formula	space group	system	lab value	method	remark	result
glassy Nb/Pb-doped TiO2 (12 cation % Nb and 8 cation % Pb)	-	-	-	r2SCAN+rVV10	a learned potential made the glass	phonon heat capacity C_v(100 K) in the harmonic approximation 0.211 J/g·K; phonon heat capacity C_v(150 K) in the harmonic approximation 0.335 J/g·K; phonon heat capacity C_v(200 K) in the harmonic approximation 0.433 J/g·K; phonon heat capacity C_v(250 K) in the harmonic approximation 0.507 J/g·K; phonon heat capacity C_v(300 K) in the harmonic approximation 0.561 J/g·K; phonon heat capacity C_v(400 K) in the harmonic approximation 0.632 J/g·K
glassy germanium-arsenic-selenium (16 at.% Ge, 31 at.% As and 53 at.% Se)	-	-	-	r2SCAN meta-GGA	a learned potential made the glass	zero-frequency dielectric constant 10.435
ordered InP0.4As0.4Sb0.2	R3m, No. 160	-	-	PET-OMAD-S (machine-learned potential)	-	elastic stiffness c44 21.99 GPa; Poisson's ratio (Voigt–Reuss–Hill average) 0.302; empirically predicted hardness H_V 3.693 GPa; longitudinal wave speed c_L in a polycrystal 4.019 km s⁻¹; v_t (polycrystal) 2.141 km s⁻¹; elastic Debye temperature θ_D 233.8 K
B2Ba2O6Sr	C2/m, No. 12	-	-	r2SCAN meta-GGA	-	elastic stiffness C44 21.2 GPa; elastic stiffness C55 37.8 GPa; elastic stiffness C66 34.9 GPa; elastic stiffness C15 25.4 GPa; elastic stiffness C25 -2.6 GPa; elastic stiffness C35 -4.5 GPa
As2HfNi	Pbam, No. 55	-	-	r2SCAN+rVV10	-	mass density 9.79 g/cm^3; decomposition energy (negative if stable) 10 meV/atom; E_coh 5.19 eV/atom; density of states at the Fermi energy 0.55 per eV per atom
RaTe	Fm-3m, No. 225	(110)-oriented surface, thickness t = 12.6 Å	-	LAK	doubtful: it includes the strain energy of another functional's geometry	specific surface energy 0.5 J m⁻²
AgGaSSe	I212121	-	AgGaSSe (alloy, I-42d): band gap = 2.33 eV (nanostructure, UV-vis absorption edge extrapolation)	evGW0@PBEsol	-	theoretical bandgap 1.6 eV
Cl5SbSr4	Immm, No. 71	with the lattice vectors of Ba4SbCl5	-	HSE06 hybrid DFT	-	theoretical bandgap 2.3 eV
AgTe2Y	P3m1, No. 156	-	-	PBEsol on HSE06 bands + spin-orbit coupling	-	directionally averaged electron mobility at 300 K 26.74 cm2/V·s; electron mobility perpendicular to the c axis at 300 K 32.01 cm2/V·s; μ_n (∥ c, T = 300 K) 16.21 cm2/V·s
ZrNiPtZn	F-43m	-	-	r2SCAN meta-GGA	-	volume 15 A^3/atom
AgCuIn2Se2Te2	C2, No. 5	-	-	r2SCAN+rVV10	-	E_hull 26 meV/atom; E_coh 3.28 eV/atom; mass density 5.91 g/cm^3; energy of formation including the spin-orbit interaction -0.401 eV/atom
Eu–Ge(110) interface	-	-	-	r2SCAN meta-GGA	-	interface energy per unit area -2.02 J m⁻²
hexagonal Si3N4(10-10)/trigonal CaMg2As2(0001) interface	-	-	-	r2SCAN+rVV10	-	W_sep 2.23 J m⁻²; shortest interatomic distance across the interface 2.06 angstrom; interface dipole potential step ΔV 1.92 eV
beta-Ga2O3	C2/m	Ca on Ga's site next to Fe on Ga's site	-	r2SCAN meta-GGA	-	donor level (0/1+) above E_v 0.53 eV; acceptor level (1−/0) above E_v 1.11 eV
Mn2Ni9Zn	P4/mmm, No. 123	-	-	r2SCAN meta-GGA	-	elastic stiffness C11 259 GPa; elastic stiffness C12 155 GPa; elastic stiffness C13 158 GPa; elastic stiffness C33 249 GPa; elastic stiffness C44 139 GPa; elastic stiffness C66 137 GPa
ordered Cs0.5Li0.5BBr4	R-3, No. 148	-	-	r2SCAN+rVV10	-	electron effective mass 1.60 m0
BiCuGe2S6	C2/c, No. 15	-	-	r2SCAN meta-GGA	-	Bi-site V_zz -4.94 ×10²¹ V/m²; η_Q(Bi) 0.89; abs(C_Q) for Bi 50.4 MHz; highest nuclear quadrupole resonance frequency of bismuth 7.85 MHz; Cu-site V_zz -5.21 ×10²¹ V/m²; η_Q(Cu) 0.15
As2K2Pd	Cmcm, No. 63	CB electrons	-	r2SCAN + spin-orbit coupling	The undoped crystal's own electrons and holes change the coefficient by 10 μV/K or more up to 10¹⁸ per cm³ at 600 K and up to 10¹⁹ at 900 K, and the second set's often at heavier doping and lower temperature too. Those values hang on the gap, and on giving electrons and holes the same relaxation time. r2SCAN usually makes a gap too narrow. HSE06 gives these bands a gap of 1.53 eV	maximum PF/τ at 300 K 26 ×10¹⁰ W/(m K² s); maximum PF/τ at 600 K 48 ×10¹⁰ W/(m K² s); maximum PF/τ at 900 K 72 ×10¹⁰ W/(m K² s)
Ti4VRh3	I4/mmm	-	-	r2SCAN meta-GGA	-	plasma frequency 2.4 eV; Fermi velocity v_F (rms) 0.32 ×10⁶ m/s; electron–phonon coupling-weighted log-average phonon energy ħω_log 21 meV; ħω̄_2 24 meV; electron-phonon coupling constant λ times mean square phonon energy 89 meV²; phonon energy at which the cumulative electron-phonon coupling λ(ω) reaches half its total 21 meV
MgCu2-type Al2Sr	Fd-3m, No. 227	-	-	r2SCAN meta-GGA	-	electron–phonon coupling constant λ 0.44; relative contribution of the three lowest phonon branches to λ 14 %; superconducting critical temperature T_c 0.71 K; anisotropic superconducting transition temperature 0.71 K; Tc (McMillan) 0.81 K; Allen–Dynes T_c 0.82 K
MgO2	Cmcm	-	MgO2 (Pa-3): optical gap = 4.41 eV (nanostructure, UV-Vis absorption)	r2SCAN meta-GGA	-	theoretical bandgap 2.2 eV
vacancy-ordered double perovskite Cs2I6Pt	-	-0.75% equibiaxial strain in (111)	unstrained Cs2I6Pt (Fm-3m): optical gap = 1.3 eV (powder, UV-vis-NIR with integrating sphere)	HSE06@PBE	-	theoretical direct band gap 1.273 eV
C3Mo4N3Ta2	Imm2, No. 44	-	-	r2SCAN meta-GGA	-	volume 10 A^3/atom
tetragonal ZnSiAs2(110)/cubic RbHgF3(110) interface	-	-	-	r2SCAN+rVV10	-	W_sep 1.57 J m⁻²; shortest interatomic distance across the interface 1.63 angstrom; interface dipole potential step ΔV 0.14 eV